K2ReH9 [P-62m], holes by r²SCAN + SOC (remark: The holes are so heavy that they may hop rather than move in bands, which the calculation assumes) -> peak relaxation-time-normalized power factor at 300 K 4.4 ×10¹⁰ W/(m K² s), peak relaxation-time-normalized power factor at 600 K 5.6 ×10¹⁰ W/(m K² s), peak relaxation-time-normalized power factor at 900 K 5.8 ×10¹⁰ W/(m K² s)
hexagonal Ga₂InB₃N₆ [P6̄2m] by SOGGA -> calculated band gap Eg 0.77 eV
Tl2HgZn2I6 [P-1] by r²SCAN+rVV10 -> mean Tl Bader volume 32.3 Å^3, mean Hg Bader volume 38.8 Å^3, mean Zn Bader volume 15.0 Å^3, mean I Bader volume 46.4 Å^3
trigonal Sr₆PtCu [P3̄1c] by r2SCAN -> shear modulus G 9.9 GPa, elastic modulus (E) 25.0 GPa, transverse contraction ratio 0.27, theoretical density 3.73 g cm⁻³, bulk modulus B 18.0 GPa, elastic anisotropy index Aᵁ 0.05
CdSiP2 [I-42d] by HISS -> calculated band gap Eg 2.27 eV [experiment: band gap = 2.2 eV]
orthorhombic Ba₃Cu₃Sc₃InO₁₂ [I222] by r2SCAN -> formation energy relative to the convex hull 0.0 meV per atom, E_coh 5.58 eV/atom, theoretical density 5.75 g cm⁻³
orthorhombic LiBi₃ [Pmmm] by r2SCAN -> net spin moment 0.00 μB per atom
monoclinic C₁₇H₁₂N₆O₃S₂ [C2/c] by r²SCAN+rVV10 -> electric field gradient Vzz at S -24.5 ×10²¹ V/m², quadrupole asymmetry parameter for sulfur 0.77, absolute value of the nuclear quadrupole coupling constant of sulfur 41.1 MHz, max. NQR freq. (S) 22.4 MHz
takedaite (Ca₃(BO₃)₂), Cl atom occupying an O lattice site by r²SCAN with HSE06 band edges -> zero-phonon line for hole capture in charge state -1 4.14 eV, reorganization energy for hole capture by the q = -1 defect 1.93 eV, average vibrational quantum for hole capture by a center of charge -1 94 meV, lower bound on the HR factor for hole capture at charge -1 20.5, classical nonradiative hole-trapping barrier (defect charge -1 before capture) 0.64 eV, peak photon energy emitted if hole capture by the -1 charge state is radiative 2.21 eV
triclinic C₄H₁₀Br₂CuN₁₀ [P1̄] by BEEF-vdW -> net spin moment 0.04 μB per atom
Ba3Lu4O9 [R3], electrons by HSE06 + SOC -> thermopower at 900 K for a doping level of 1e+18 cm⁻³ -612 μV/K, thermopower at 900 K for a doping level of 1e+19 cm⁻³ -416 μV/K, thermopower at 900 K for a doping level of 1e+20 cm⁻³ -235 μV/K, thermopower at 900 K for a doping level of 1e+21 cm⁻³ -108 μV/K
tetragonal Na₄NpO₅ [I4/m] by r²SCAN+rVV10 -> atomic volume 12.6 A^3/atom [experiment: volume = 13.10 Å³/atom (298 K, diffraction)]
hexagonal YInSeS [P6̄m2] by HSE06 + SOC -> a-axis electrical conductivity per relaxation time σ/τ of the undoped material at 600 K 3.6e-05 ×10¹⁸ per Ω m s, a-axis electrical conductivity per relaxation time σ/τ of the undoped material at 900 K 0.0033 ×10¹⁸ per Ω m s, undoped conductivity σ along lattice vector c divided by scattering time τ at 600 K 7.3e-05 ×10¹⁸ per Ω m s, undoped conductivity σ along lattice vector c divided by scattering time τ at 900 K 0.0064 ×10¹⁸ per Ω m s
orthorhombic Sc₂Ru₃Sn [Cmmm], 119Sn Mössbauer resonance by r2SCAN -> Sn isomer shift relative to CaSnO₃ or SnO₂ 1.29 mm/s, tin quadrupole splitting Δ -0.67 mm/s, electric field gradient Vzz at Sn 7.98 ×10²¹ V/m², quadrupole asymmetry parameter for tin 0.30
alpha-ZnAl₂S₄, at 300 K by r2SCAN -> median heat-carrier MFP 120 nm, v_median of heat-carrying phonons 3.8 km s⁻¹, median phonon scattering time for heat-carrying modes 27 ps
monoclinic C₆H₄Cl₂MnN₂ [P2₁/c] by r²SCAN+rVV10 -> stiffness matrix element C46 -2.5 GPa
tetragonal Y₃O₄Br [P4/mmm] by r2SCAN -> lowest zone-centre optic mode frequency (negative when imaginary) -40.40 cm^-1, mean high-frequency relative permittivity 3.962, static refractive index n(0) averaged over directions 1.990, birefringence (ne − no) -0.176
orthorhombic SrYMg₄Pt₂ [Amm2], -2% uniaxial strain along [100] by r2SCAN -> atomic volume 22.8 A^3/atom
monoclinic CsRbSiSe₃ [C2/m] by r²SCAN+rVV10 -> electron effective mass at 21° from [101] 0.74 mₑ, electron mass parallel to the b-axis 1.1 mₑ, electron effective mass along [101̄] 3.0 mₑ
Mg4Rh7P6 [Im-3m] by r2SCAN -> partial DOS of Rh 4d states at EF per eV and Rh atom 0.34, partial DOS of P 3p states at EF per eV and P atom 0.20
monoclinic Zn₃WO₆ [C2] by r2SCAN -> atomic volume 11.6 A^3/atom
orthorhombic Sr₁₀Fe₁₀O₂₉ [Pmmm] by r2SCAN -> theoretical density 5.56 g cm⁻³, energy above the lowest-energy combination of other phases 6 meV per atom, E_coh 5.30 eV/atom, density of states at the Fermi level 0.09 per eV per atom
triclinic C₅H₅N₃O [P1̄] by r²SCAN+D3(BJ) -> heat of formation -0.20 eV/atom
cubic BaPdSi [P2₁3] by r2SCAN -> L* (CIELAB colour) 77, CIE 1976 a* coordinate -4, b* 2, C*ab 5
rhombohedral B₃AlAsSb₃ [R3m] by r2SCAN (remark: without LO-TO splitting) -> highest Γ-point phonon frequency 594 cm^-1
rhombohedral Hf₃Zr₃TaN₈ [R3̄m] by r2SCAN -> cell parameter a 6.374 Å, c 15.68 Å
rhombohedral CaHf(BO₃)₂ [R3̄], ion: Mn2+ by r²SCAN+U, scaled to measurement -> r²SCAN+U emission energy Eem of Mn²⁺ 2.135 eV
triclinic Co₂Mn₃Cr(PO₄)₆ [P1] by r²SCAN+U -> incompressibility 149 GPa
hexagonal NiVSb₂ [P6₃/mmc] by HSE06 -> density of states within about 0.2 eV of the Fermi energy 0.407 states/eV per atom, shear modulus (VRH average) 61.76 GPa, Young's modulus (Voigt–Reuss–Hill average) 159.5 GPa, elastic constant C11 180.3 GPa, elastic constant C12 87.94 GPa, elastic constant C13 102.8 GPa
monoclinic K₂Hg₂CdSe₄ [C2/m] by r²SCAN+rVV10 -> electric field gradient Vzz at K -0.46 ×10²¹ V/m², quadrupole asymmetry parameter for potassium 0.72, absolute value of the nuclear quadrupole coupling constant of potassium 0.669 MHz, max. NQR freq. (K) 0.362 MHz, electric field gradient Vzz at Cd 19.3 ×10²¹ V/m², quadrupole asymmetry parameter for cadmium 0.11
La2Au4InGe3 [P-4m2] by r2SCAN -> electric field gradient Vzz at La 5.17 ×10²¹ V/m², quadrupole asymmetry parameter for lanthanum 0.67, absolute value of the nuclear quadrupole coupling constant of lanthanum 25.8 MHz, max. NQR freq. (La) 5.26 MHz, electric field gradient Vzz at In -12.1 ×10²¹ V/m², quadrupole asymmetry parameter for indium 0.00
Cu11Ga9 [P2/m] by r2SCAN -> Bader partial charge averaged over Cu sites -0.19 e, Bader partial charge averaged over Ga sites 0.23 e